DFT results

| compound | space group | case | theory | remark | result | observed |
|---|---|---|---|---|---|---|
| cerium manganese silicide (CeMnSi₂) | Cmcm, no. 63 | - | r2SCAN meta-GGA | - | unscreened Drude plasma energy 1.68 eV; lowest unscreened intraband plasma energy over electric-field directions 1.37 eV; lowest plasmon energy ħω_pl 15.80 eV; solar energy absorption of an opaque layer 47 %; VLT (10 nm film) 24 %; hyperbolic spectral bandwidth Δ(ħω) 0.00 eV | - |
| cesium tungsten chloride (CsWCl₆) | R-3, no. 148 | - | r²SCAN+U+rVV10 | - | volume per atom 27.8 A^3/atom | CsWCl6 (C2/c): volume = 28.68 Å³/atom (diffraction) |
| strontium indium phosphide (SrIn₂P₂) | P6₃/mmc, no. 194 | - | r²SCAN+rVV10 | - | Pugh's ratio B/G 1.54; speed of sound (longitudinal) 4.77 km/s; shear wave velocity 2.81 km/s; average sound velocity 3.12 km/s; Debye temperature (Θ_D) 313 K; minimum lattice thermal conductivity 0.66 W/m-K | - |
| Ca-Sc-Ni compound CaSc₂Ni₃ | P4/mmm, no. 123 | - | r2SCAN meta-GGA | - | color coordinate L* 71; colour parameter a* 4; b* value 4; chroma in the CIE L*a*b* colour space 6 | - |
| potassium strontium scandium chloride (KSrScCl₆) | P-31c, no. 163 | - | r²SCAN+rVV10 | - | V_zz(Cl) 4.88 ×10²¹ V/m²; electric field gradient asymmetry η at the chlorine nucleus 0.66; Cl quadrupolar coupling constant C_Q (absolute value) 9.64 MHz; highest-frequency Cl NQR line 5.16 MHz | - |
| Ba2ThBe2As4 | C2/m | - | HSE06 hybrid DFT | - | theoretical minimum direct band gap 0.88 eV; theoretical band gap including spin-orbit coupling 0.59 eV; theoretical direct band gap with SOC 0.84 eV | - |
| Li3BiO4 | P42/mnm | - | r2SCAN meta-GGA | - | V_zz(Bi) 27.8 ×10²¹ V/m²; electric field gradient asymmetry η at the bismuth nucleus 0.19; Bi quadrupolar coupling constant C_Q (absolute value) 284 MHz; highest-frequency Bi NQR line 47.2 MHz | - |
| La-Mg-Cu compound La₈MgCu₂ | C2/m, no. 12 | - | r2SCAN meta-GGA | - | volume per atom 31.4 A^3/atom | - |
| copper silicide (Cu₃Si) | Pm-3m, no. 221 | - | r2SCAN meta-GGA | - | phonon free energy at 50 K 34 meV atom⁻¹; phonon free energy at 100 K 31 meV atom⁻¹; phonon free energy at 200 K 15 meV atom⁻¹; phonon free energy at 298 K -12 meV atom⁻¹; phonon free energy at 600 K -136 meV atom⁻¹; phonon free energy at 1000 K -361 meV atom⁻¹ | - |
| RbMg2Cd2Sb3 | Pmmm | - | r²SCAN+rVV10 | - | energy above hull (E_hull) 0.0 meV atom⁻¹; atomization energy per atom 2.38 eV/atom; mass per unit volume 4.90 g/cm³; heat of formation with spin-orbit effects included -0.437 eV/atom | - |
| La₂Fe₂P₂N | C2/m, no. 12 | - | r2SCAN meta-GGA | - | net spin moment 0.00 Bohr magnetons per atom | - |
| La₃GeSe₂ | Immm, no. 71 | - | r²SCAN+rVV10 | - | single-crystal elastic constant C44 25.1 GPa; single-crystal elastic constant C55 72.4 GPa; single-crystal elastic constant C66 27.2 GPa | - |
| ZnSeO4·H2O | C2/c | - | r2SCAN meta-GGA | - | phonon free energy at 50 K 127 meV atom⁻¹; phonon free energy at 100 K 125 meV atom⁻¹; phonon free energy at 200 K 116 meV atom⁻¹; phonon free energy at 298 K 102 meV atom⁻¹; phonon free energy at 600 K 27 meV atom⁻¹; phonon free energy at 1000 K -120 meV atom⁻¹ | - |
| rubidium potassium neptunium oxide (Rb₄KNp₃O₁₂) | Im-3m, no. 229 | - | r2SCAN meta-GGA | - | NN Np–O separation 1.84 Å; NN K–O separation 2.54 Å; NN Rb–O separation 3.10 Å | - |
| cesium silver mercury bromide (Cs₂AgHg₂Br₈) | C2/m, no. 12 | - | r²SCAN+rVV10 | - | average Bader volume of Cs 35.7 Å^3; average Bader volume of Ag 20.2 Å^3; average Bader volume of Hg 24.9 Å^3; average Bader volume of Br 36.4 Å^3 | - |
| Rb2PtSe2 | Immm | at 600 K | r²SCAN+rVV10 | - | median heat-carrier MFP 8.9 nm; median v_g (heat carriers) 1.8 km/s; median relaxation time τ of the heat carriers 4.4 ps | - |
| Hf-V-Pt compound HfVPt₆ | P4/mmm, no. 123 | - | r2SCAN meta-GGA | - | unscreened Drude plasma energy 3.39 eV; lowest unscreened intraband plasma energy over electric-field directions 3.31 eV; solar energy absorption of an opaque layer 42 %; VLT (10 nm film) 12 %; hyperbolic spectral bandwidth Δ(ħω) 0.00 eV; absorptive part ε_2 of the interband dielectric function averaged from 800 to 2500 nm 31 | - |
| copper germanium sulfide (010)/tin selenide (100) (Pnma) interface | - | - | r²SCAN+rVV10 with HSE06 band edges | - | valence band offset of Cu₂GeS₃ with respect to SnSe 0.01 eV; conduction band offset of Cu₂GeS₃ with respect to SnSe 0.25 eV | - |
| thallium lead zirconium sulfide (Tl₂PbZrS₄) | C2/c, no. 15 | electron carriers | r²SCAN + SOC | The undoped crystal's own electrons and holes change the coefficient by 10 μV/K or more up to 10¹⁸ per cm³ at 900 K, and the second set's often at heavier doping and lower temperature too. Those values hang on the gap, and on giving electrons and holes the same relaxation time. r2SCAN usually makes a gap too narrow. HSE06 gives these bands a gap of 1.19 eV | Seebeck coefficient α for a doping density of 1e+18/cm³ at 900 K -511 uV/K; Seebeck coefficient α for a doping density of 1e+19/cm³ at 900 K -331 uV/K; Seebeck coefficient α for a doping density of 1e+20/cm³ at 900 K -160 uV/K; Seebeck coefficient α for a doping density of 1e+21/cm³ at 900 K -56 uV/K | - |
| erbium nickel phosphide (ErNiP) | P6₃/mmc, no. 194 | - | r2SCAN meta-GGA | - | ε′(633 nm) -1.6; imaginary part of the dielectric function at 633 nm 16 | - |
| MnCrNbO6 | P42nm | - | r²SCAN+U and HSE06 | signs depend on the cell's orientation | piezoelectric coefficient e15 -0.47 C/m²; piezoelectric coefficient e31 -0.15 C/m²; piezoelectric coefficient e33 0.19 C/m² | - |
| C2H9N4O4PS | P-1 | - | HSE06 hybrid DFT | - | theoretical minimum direct band gap 4.63 eV; theoretical band gap including spin-orbit coupling 4.53 eV | - |
| Mg-Pt-In compound MgPt₃In₅ | C2/c, no. 15 | - | r2SCAN meta-GGA | - | plasma frequency 5.88 eV; rms electron group velocity at E_F 8.63 ×10⁵ m/s; ρ_0λ product 13.1 ×10⁻¹⁶ Ω m²; lowest Drude plasma frequency 5.65 eV; ω_p,max 6.16 eV; product of resistivity and electron mean free path along the most favourable axis 12.0 ×10⁻¹⁶ Ω m² | - |
| BaCaMn4Sb4 | Pm | - | DFT (PBEsol) | - | ΔE_f -0.23 eV/atom | - |
| amorphous In14As5Se72Te9 | - | - | r²SCAN+rVV10 | a learned potential made the glass | c_v (harmonic, 500 K) 0.279 J/(g K); c_v (harmonic, 600 K) 0.280 J/(g K) | - |
| Au-Ga compound Au₄Ga | Cmmm, no. 65 | (110) facet, terminated by Au over Au and Ga | r2SCAN meta-GGA | - | surface energy σ 0.83 J/m^2 | - |
| Ru-Rh compound RuRh₇ | Fm-3m, no. 225 | - | r2SCAN meta-GGA | - | unit cell dimension a 7.595 Å | - |
| TaNiGa | P-62m | - | r2SCAN meta-GGA | - | mass per unit volume 12.18 g/cm³; mean nearest-neighbour distance 2.466 Å; unit cell dimension a 6.294 Å; c-axis length 3.690 Å; shortest interatomic distance involving Ni 2.388 Å | - |
| barium lead gold arsenide (BaPbAu₂As₂) | P-3m1, no. 164 | biaxial ε_∥ = -0.8%, (11-20) plane | HSE06 hybrid DFT | - | theoretical E_g 0.00 eV | - |
| Na₄H₃Cl | R-3m, no. 166 | - | r2SCAN meta-GGA | - | energy above hull (E_hull) 33 meV atom⁻¹; atomization energy per atom 2.28 eV/atom; mass per unit volume 1.67 g/cm³ | - |
| NbNO5 | P4/nmm | - | PET-MAD-S 1.6 (machine-learned potential) | - | bulk modulus 141 GPa | - |
| strontium lutetium oxide (Sr₂Lu₂O₅) | Pbam, no. 55 | - | r2SCAN meta-GGA | - | mass per unit volume 7.49 g/cm³; signed distance to the hull of all other phases (positive above) 56 meV atom⁻¹; atomization energy per atom 6.37 eV/atom | - |